Calculated properties

PBEsol+DMFT run on TiAl7 (space group P2/m) finished: largest screened d-shell local moment in the paramagnetic phase = 0.204 Bohr magnetons, largest instantaneous d-shell moment m_inst = 1.685 Bohr magnetons, mass enhancement m*/m = 1.094
r2SCAN+D4 run on Cd2Hg3ZnS6 (space group P3m1), neutral V(S) center (site 5 of 6), vs. pure elements, 48 atoms/cell finished: defect formation enthalpy ΔHf = 2.2 eV
HSE06 run on KAc(SO4)2 (space group P-1) finished: calculated bandgap = 7.9 eV
HSE06 + spin-orbit coupling run on La2Ti2O5Se2 (space group C2/m) finished: intrinsic thermopower at 900 K = 274 uV/K
r2SCAN+rVV10 with HSE06 band edges run on β-germanium diselenide, F(Se) center, 4e (0.23, 0.12, 0.9) finished: number of singly occupied orbitals in the +1 charge state = 0.00, number of singly occupied orbitals in the 0 charge state = 1, number of singly occupied orbitals in the -1 charge state = 0.00
PBEsol ΔSCF, scaled to measurement run on tristrontium silicate (space group P4/ncc), site: Sr1 finished: Ce³⁺ 4f→5d_1 excitation energy = 2.97 eV, 5d-to-4f radiative transition energy of trivalent cerium = 2.68 eV
SCAN run on ordered Ta2V3Ge0.5Si0.5 (space group P-3m1), +2% equibiaxial strain in (0001) finished: average DOS within approximately ±0.4 eV of the Fermi level = 1.066 states/eV per atom
r2SCAN+rVV10 run on ScSb3S6 (space group P21/m) finished: nearest-neighbour Sb–S distance = 2.45 Å, nearest-neighbour Sc–S distance = 2.67 Å
r2SCAN+rVV10 run on sodium yttrium bromide (space group P21/c) finished: elastic constant C11 = 29.9 GPa, elastic constant C12 = 16.4 GPa, elastic constant C13 = 12.4 GPa, elastic constant C22 = 44.5 GPa, elastic constant C23 = 13.8 GPa, elastic constant C33 = 35.6 GPa
mTASK run on Pb3Hg2SSe4 (space group R3m) finished: electron effective mass m* = 0.17 m_e
r²SCAN run on Mg4Au3Bi (space group R-3m) finished: elastic constant C11 = 119 GPa, elastic constant C12 = 56.6 GPa, elastic constant C13 = 41.0 GPa, elastic constant C33 = 79.8 GPa, elastic constant C44 = 14.6 GPa, elastic constant C14 = -11.9 GPa
r²SCAN run on Sr2PtAu3Al4 (space group P-4m2) finished: density of states at the Fermi energy = 0.47 per eV per atom
r2SCAN+rVV10 run on LiTlThSe3 (space group Cmcm) finished: energy above the convex hull = 21 meV atom⁻¹, E_coh = 4.55 eV/atom, density = 6.78 g/cm^3, heat of formation with spin-orbit effects included = -1.448 eV/atom
r²SCAN run on ordered ScMg0.5Zn0.5Pd2 (space group R-3m) finished: volume-specific absorption cross-section σ_abs/V of a small sphere in H₂O (400–700 nm) = 28 μm²/μm³, volume-specific absorption cross-section σ_abs/V of a small sphere in H₂O (700–1350 nm) = 6.4 μm²/μm³
r²SCAN run on Mg2MnSnO6 (space group R3) finished: shear modulus = 92 GPa, modulus of elasticity = 235 GPa
HSE06 run on cubic diamond (carbon), Mg(C)–C(i) center (remark: Mg_C–C_i(0) has rearranged away from the named sites) finished: binding energy of the complex for neutral defects (energy cost of separating the pair) = 4.95 eV